DFT results

Calculations on Cs₂WSCl₅ (space group No. 107) with r2SCAN+U+rVV10 yield a W–S nearest-neighbor distance of 2.15 Å, a W–Cl nearest-neighbor distance of 2.41 Å and a Cs–Cl nearest-neighbor distance of 3.58 Å.
With r2SCAN+U, we obtain for Cs₂CoPd₃F₁₂ (space group No. 2) a spin splitting between the valence band edges of 0.01 eV and a width of the fully spin-polarized energy window above the CBM of 0.00 eV.
With r2SCAN+rVV10, we obtain for the 193Ir Mössbauer spectrum of SrCaIrSi (space group R3m) an Ir IS vs. Ir metal of 1.37 mm/s.
Calculations on Zr₃Co₈Al (space group No. 160) with r2SCAN+SOC yield a dimensionless magnetic hardness (κ) of 0.68, an upper limit of the energy product of 84 kJ/m³ and a magnetization due to electron spin of 0.65 T.
With optB86b-vdW, we obtain for ZrGeTe4 (space group Cmc21) a V/N of 29.5 Å^3/atom. In the lab, it shows a volume of 29.04 Å³/atom (150 K, diffraction).
With r2SCAN, we obtain for Mg₃Mn₄S₈ (space group No. 12) (remark: metallic, and in good metals electrons carry most of the heat) a K/μ of 1.62, a P-wave velocity VP of 6.21 km s⁻¹, a transverse sound velocity of 3.61 km s⁻¹, a vm of 4.01 km s⁻¹, a Debye temperature (ΘD) of 455 K and a minimal lattice thermal conductivity (k_min) of 1.1 W/mK.
With PET-OMat-S (machine-learned potential), we obtain for La₄SnGe₃ (space group No. 8) (-1% biaxial strain parallel to (010)) a minimum optical phonon frequency ω_min at the Γ point (imaginary modes negative) of 55.06 cm⁻¹.
With r2SCAN+U, we obtain for Ba₃U₄O₁₂ (space group No. 12) an electron effective mass along b of 2.3 m_0, a me* at 5° from a of 8.9 m_0 and a me* at 5° from the ab-plane normal of 19 m_0.
With r2SCAN+U, we obtain for a neutral vacancy on the O sublattice in YBiFe₆(BO₃)₈ (space group No. 3) (at the O-rich extreme) a formation energy of 3.65 eV.
With LDA, we obtain for SrSnSe₂ (space group No. 8) a direction-averaged hole mass mh (harmonic mean) of 0.184 m_0.
Calculations on Y₂ZnIn₃ (space group No. 194) with r2SCAN yield a CIELAB lightness of 79, a redness (a*) of -4, a colour coordinate b* of 2 and a CIELAB chroma C* of 5.
Calculations on Ru5IrGa6 (space group Immm) with r2SCAN yield a CIELAB lightness of 65, a redness (a*) of -6, a colour coordinate b* of -12 and a CIELAB chroma C* of 13.
Calculations on Bi₃HfNbO₉ (space group No. 4) with r2SCAN yield an abs(CQ) for Nb of 54.6 MHz and a highest nuclear quadrupole resonance frequency of niobium of 9.03 MHz.
With r2SCAN, we obtain for CaMgZn₂O₄ (space group No. 121) a Mg–O nearest-neighbor distance of 1.96 Å, a Zn–O nearest-neighbor distance of 2.00 Å and a Ca–O nearest-neighbor distance of 2.22 Å.
With r2SCAN+rVV10, we obtain for Ba₄RhAsI₂ (space group No. 10) an energy separation ΔE to the next valence band of 0.19 eV.
With SevenNet-l3i5 (machine-learned potential), we obtain for SrZrAs2O8 (space group C2/m) a formation energy of -2.15 eV atom⁻¹.
With r2SCAN+rVV10, we obtain for Fr2ReI6 (space group Fm-3m) a magnetic transition temperature (MFA) of 28 K, a Weiss temperature of -85 K and a magnon bandwidth W of 9.8 meV.
Calculations on thiogallate-type cadmium aluminum selenide with r2SCAN+rVV10 yield a formation energy of -0.96 eV atom⁻¹.
With r2SCAN+rVV10 with HSE06 band edges, we obtain for orthorhombic red lead (100)/cubic indium phosphide (110) a valence band step from InP to Pb₃O₄ of -0.336 eV and a conduction band step from InP to Pb₃O₄ of 0.0240 eV.
Calculations on YZnIn6 (space group P4/mmm) with r2SCAN yield a real part of the dielectric function at 633 nm of -30 and an imaginary permittivity ε″ at 633 nm of 27.
Calculations on LuAuSi (space group No. 187) with r2SCAN+SOC (remark: The undoped crystal's own electrons and holes change the coefficient by 10 μV/K or more up to 10²⁰ per cm³ at 300 K, up to 10²⁰ at 600 K and up to 10²¹ at 900 K, and the second set's often at heavier doping and lower temperature too. Those values, of which some even have their sign reversed, hang on the overlap, and on giving electrons and holes the same relaxation time. r2SCAN can close a real gap. HSE06 gives these bands no gap) yield a Sa (undoped, 300 K) of 0 μV K⁻¹, a Sa (undoped, 600 K) of 0 μV K⁻¹, a Sa (undoped, 900 K) of 0 μV K⁻¹, a Sc (undoped, 300 K) of -47 μV K⁻¹, a Sc (undoped, 600 K) of -78 μV K⁻¹ and a Sc (undoped, 900 K) of -94 μV K⁻¹.
With r2SCAN, we obtain for Mg₂TiNbN₄ (space group No. 10) a Ti 3d PDOS at EF (states/eV/Ti atom) of 0.63, a Nb 4d PDOS at EF (states/eV/Nb atom) of 0.77 and a N 2p PDOS at EF (states/eV/N atom) of 0.12.
With r2SCAN, we obtain for Cr₂OSe (space group No. 11) a formation energy of -1.21 eV atom⁻¹.
Calculations on the 121Sb Mössbauer effect in Rb₄ScSbCl₁₂ (space group No. 123) with r2SCAN+rVV10 yield an isomer shift at Sb nuclei (InSb standard) of 4.52 mm/s, a Sb quadrupole coupling constant of 0.48 mm/s, a Vzz(Sb) of -1.09 ×10²¹ V/m² and an EFG asymmetry (Sb) of 0.00.